{"formula": "tetragonal Ti2Sr3O5F4", "sg": "I4/mmm, tetragonal", "xc": "r2SCAN with spin–orbit coupling", "bandgap (r2SCAN, SOC included) [eV]": 2.02, "measured": "band gap 3.51 eV (powder, 295 K, diffuse reflectance)"}
{"formula": "monoclinic ordered AlSBr0.5Cl0.5", "sg": "Cm, monoclinic", "xc": "r2SCAN with spin–orbit coupling", "bandgap (r2SCAN, SOC included) [eV]": 3.78}
{"formula": "triclinic C12H12N2O8U", "sg": "P-1, triclinic", "xc": "r2SCAN with spin–orbit coupling", "bandgap (r2SCAN, SOC included) [eV]": 2.45}
{"formula": "Rb2Ca(SeO3)2", "sg": "R-3m", "xc": "r2SCAN with spin–orbit coupling", "bandgap (r2SCAN, SOC included) [eV]": 4.27}
{"formula": "trigonal WO3N2H4", "sg": "P3221, trigonal", "xc": "r2SCAN with spin–orbit coupling", "bandgap (r2SCAN, SOC included) [eV]": 3.47}
{"formula": "tetragonal AuI", "sg": "P42/ncm, tetragonal", "xc": "r2SCAN with spin–orbit coupling", "bandgap (r2SCAN, SOC included) [eV]": 1.40}
{"formula": "cubic IrNaK2O6", "sg": "Fm-3m, cubic", "xc": "r2SCAN with spin–orbit coupling", "bandgap (r2SCAN, SOC included) [eV]": 0.41}
{"formula": "Rb2H7P3O9", "sg": "P-1", "xc": "r2SCAN with spin–orbit coupling", "bandgap (r2SCAN, SOC included) [eV]": 7.05}